DFT results

Crystal	Symmetry	System	Method	Remark	Result	experiment
tetragonal ditantalum silicide	I4/mcm, tetragonal	-	DFT-PBEsol	-	density of states within about 0.2 eV of the Fermi level 0.548 states/eV per atom; Drude plasma energy (mean over directions) 3.380 eV; Drude plasma energy (in the basal plane) 3.114 eV; Drude plasma energy (along c) 3.857 eV; resistivity times mean free path, ρλ (mean over directions) 18.14 10⁻¹⁶ Ω m²; resistivity times mean free path, ρλ (in the basal plane) 19.37 10⁻¹⁶ Ω m²	-
orthorhombic GeSi3	Fmm2, orthorhombic	+1% [100] uniaxial strain	Tersoff (force field)	-	energy relative to the unstrained cell 1.145 meV/atom; uniaxial stress, positive in tension 1.673 GPa	-
Ga in Si(001) at +0.5% strain under Sb at Δμ = −0.385 eV	-	-	VASP (PBE)	-	surface energy 0.691 J/m²; clearing potential -0.922 eV; distance to a phase boundary 0.52 eV; segregation energy -0.648 eV	-
monoclinic Si7O13	P21, monoclinic	-	DFT (r2SCAN)	-	ratio of the heavier carrier's mean mass to the lighter one's 1.02	-
B1 lithium fluoride	-	(111) biaxial strain, ε = -1%	mBJ	-	calculated band gap 12.80 eV	unstrained LiF (Fm-3m): band gap = 13.6 eV (direct, at zone centre)
trigonal Ti2TaC3	P-3m1, trigonal	-	DFT-PBEsol	-	formation energy -0.89 eV per atom	-
In2P2S6	R3	-	hybrid DFT (HSE06)	-	calculated least direct gap 1.67 eV	-
cubic Ca3Pt4Al4	I-43m, cubic	-	DFT (r2SCAN)	-	density 7.37 g/cm³; cohesive energy 4.96 eV/atom; states at Fermi level 0.27 per eV per atom	-
BeZnSeTe	R3m	-1% biaxial strain in the (0001) plane	HSE06@PBE	-	calculated band gap 2.37 eV	-
LaAcGa2O6	R32	-	DFT (r2SCAN)	-	electronic permittivity 4.58; lowest optical vibration at Γ -38 cm⁻¹; highest vibration at Γ, with the longitudinal shift 717 cm⁻¹	-
CsCl-type rubidium bromide	Pm-3m, cubic	-	DFT-PBE	-	volume 37.1 Å³ per atom	RbBr (Fm-3m): volume = 40.65 Å³/atom (diffraction)
L12 Pt3Sn	Pm-3m	at 2 GPa	PET-OMAD-S (machine-learned potential)	-	volume 15.9 Å³ per atom	Pt3Sn (Pm-3m) at ambient pressure: volume = 16.00 Å³/atom (diffraction)
monoclinic Lu2HgF8	C2/m, monoclinic	-	hybrid DFT (HSE06)	-	net magnetic moment 0.00 μB per atom	-
β-tin monotelluride	-	at 1.5 GPa	PET-OMAD-S (machine-learned potential)	without LO-TO splitting	highest zone-center phonon frequency 51 cm⁻¹	SnTe (rock salt, Fm-3m) at ambient pressure: zone-centre TO phonon = 3.2 meV (4 K)
tetragonal InAl2P2Sb	I-4m2, tetragonal	-	PET-OMAD-S (machine-learned potential)	-	lowest optical phonon at the zone centre (negative if imaginary) 68.29 cm⁻¹; mean lattice thermal conductivity at 300 K 23.12 W/(m K); lattice thermal conductivity across the c axis at 300 K 26.46 W/(m K); mean lattice thermal conductivity at 300 K with a single isotope of each element 23.34 W/(m K)	-
orthorhombic perovskite barium titanium oxide	-	(001) biaxial strain, ε = -2.4%	GW (G0W0@PBE)	doubtful: the step to a band edge, which was taken from another method's bands, may not hold here	calculated band gap 3.67 eV	unstrained BaTiO3 (perovskite): band gap = 3.4 eV (thermal gap (electron-hole ionisation enthalpy), extrapolated to 0 K)